Computed values

1. tetragonal CsCeTe4 (space group P4/nbm): r2SCAN+rVV10 shifted to the HSE06 gap calculated E_onset − Eg 0.78 eV, direct-transition absorption onset at α = 10 × 10⁴ cm⁻¹ 1.82 eV, absorption coefficient at 589 nm from direct transitions 1.7 per μm, ideal PCE at 0.5 μm absorber thickness (direct transitions only) 12.3 %
2. K5Pb3As3 (space group Pnma): r2SCAN+rVV10 electron effective mass for density of states calculations 1.5 m0, electron effective density of states (Nc) at 300 K 4.4e+19 cm^-3, gap to the next-higher conduction band 0.00 eV, hole effective mass 0.43 m0, hole density-of-states effective mass 0.84 m0, effective density of states in the valence band at 300 K 1.9e+19 cm^-3
3. TiV3B4 (space group Pmm2): r2SCAN meta-GGA average interband contribution to Im(ε) in the 800–2500 nm range 37
4. melt-quenched amorphous Ge9Sb30Se61: r2SCAN+rVV10 (remark: a learned potential made the glass; this method failed its lab check; its conductivities tend to be low) vibrational thermal conductivity at 100 K in the Allen–Feldman model 0.148 W m-1 K-1, vibrational thermal conductivity at 150 K in the Allen–Feldman model 0.158 W m-1 K-1, vibrational thermal conductivity at 200 K in the Allen–Feldman model 0.162 W m-1 K-1, vibrational thermal conductivity at 250 K in the Allen–Feldman model 0.164 W m-1 K-1, vibrational thermal conductivity at 400 K in the Allen–Feldman model 0.166 W m-1 K-1, vibrational thermal conductivity at 500 K in the Allen–Feldman model 0.167 W m-1 K-1
5. rhombohedral CdGaAsS (space group R3m), point defect Li_Cd: HSE06 hybrid DFT (remark: further charges may be stable) transition level ε(0/-) measured from the VBM 0.05 eV, transition level ε(0/-) measured down from the CBM 1.34 eV
6. tetragonal MnSbO4 (space group I4_1md): r2SCAN+U optical dielectric constant (real part, 633 nm) 4.5, Im(ε) at 633 nm 1.4
7. trigonal SrBi2O6 (space group P-31m): r2SCAN meta-GGA ΔHf -1.49 eV atom⁻¹
8. monoclinic Be2Ge2As3P (space group C2), point defect Be_Ge: r2SCAN with HSE06 band edges (remark: further charges may be stable) transition level ε(0/-) measured from the VBM 0.04 eV, transition level ε(0/-) measured down from the CBM 1.29 eV, transition level ε(-/2-) measured from the VBM 0.14 eV, transition level ε(-/2-) measured down from the CBM 1.19 eV
9. trigonal Sr3TeSe2 (space group P-3m1): r2SCAN+rVV10 and r2SCAN conduction-band Fröhlich electron–phonon coupling constant 1.60, electron polaron binding energy 39 meV, electron-polaron mass m_pol 0.53 m0, αh 2.06, h⁺ polaron binding energy 50 meV, hole effective mass including the polaron correction 1.1 m0
10. monoclinic VSnAs2 (space group Cm): r2SCAN+rVV10 maximum local magnetic moment 1.79 μ_B, μ_0M_s 0.00 T, magnitude of the spin polarization at the Fermi level 0.00 %, lowest energy among non-FM spin configurations, referenced to FM -15 meV per magnetic atom
11. triclinic C3H4LiN7O (space group P-1), mobile electrons: HSE06 with spin–orbit coupling Seebeck coefficient α for a doping density of 1e+18/cm³ at 300 K -569 μV/K, Seebeck coefficient α for a doping density of 1e+19/cm³ at 300 K -372 μV/K, Seebeck coefficient α for a doping density of 1e+20/cm³ at 300 K -185 μV/K, Seebeck coefficient α for a doping density of 1e+21/cm³ at 300 K -40 μV/K
12. orthorhombic Ca3ZnO4 (space group Cmmm), -0.8% uniaxial strain along [001]: DFT (PBEsol) strain energy 0.379 meV atom⁻¹, uniaxial stress (+ tensile, − compressive) -1.228 GPa
13. hexagonal PaOs3B(11-22) slab (space group P-6m2): r2SCAN meta-GGA work function φ 4.25 eV
14. InVO4 (space group I41/amd): r2SCAN meta-GGA electron effective mass 3.50 m0
15. tetragonal ScW2Mo3 (space group P4/mmm): r2SCAN meta-GGA PDOS(EF) of scandium 3d orbitals per eV per atom of Sc 0.68, PDOS(EF) of tungsten 5d orbitals per eV per atom of W 0.27, PDOS(EF) of molybdenum 4d orbitals per eV per atom of Mo 0.74
16. InGa5As6 (space group P3m1): DFT (PBEsol) elastic modulus C44 30.86 GPa, ν (Hill average) 0.258, Vickers hardness HV from an empirical formula 5.690 GPa, polycrystalline P-wave velocity 4.639 km/s, polycrystalline shear wave velocity 2.651 km/s, ΘD (elastic) 305.9 K
17. face-centered cubic iridium, +0.8% uniaxial strain along [110]: r2SCAN meta-GGA V/N 14.3 Å3/atom; vs measured: unstrained Ir (Fm-3m): volume 14.15 Å³/atom (diffraction)
18. tetragonal TiCo2Pd (space group P4/mmm): r2SCAN meta-GGA resistivity–mean free path product along the worst axis 15.5 ×10⁻¹⁶ Ω m², transport spin polarization -42 %
19. trigonal SrRu2O6 (space group P-31m), +1.6% biaxial strain in the (10-10) plane: optB88-vdW softest optical mode frequency at q = 0 (negative if unstable) 96.53 cm-1
20. PtO2 on SnSb2Te4: HSE06 with r2SCAN's spin-orbit shift calculated Eg(bottom layer) 0.585 eV, calculated Eg(top layer) 3.429 eV
21. orthorhombic calcium tungstate (space group Cmc2_1): r2SCAN meta-GGA avg. Bader vol. (Ca) 12.3 Å^3, avg. Bader vol. (W) 8.7 Å^3, avg. Bader vol. (O) 14.0 Å^3
22. IrBiS (space group Pca21): PET-OMAD-S (machine-learned potential) (remark: without LO-TO splitting) highest-frequency Γ mode without LO–TO splitting 345 cm-1; vs measured: IrBiS (P213): highest zone-centre phonon 328.8 cm⁻¹ (single crystal, 295 K, Raman)
23. cubic Fe2CoGa (space group F-43m): PBEsol+DMFT at 600 K with a fixed double counting magnetic-ion contribution to the states at the poorer edge of the DMFT gap (0 if there is no gap or a wide band sets it) 0.00 %
24. hexagonal Cs3NbCl8 (space group P6_3mc): r2SCAN+rVV10 dE_g/dP -13.0 meV/GPa, calculated bandgap volume deformation potential αV 0.19 eV, calculated dE_g^dir/d ln V 0.21 eV, modulus of hydrostatic compression 14.3 GPa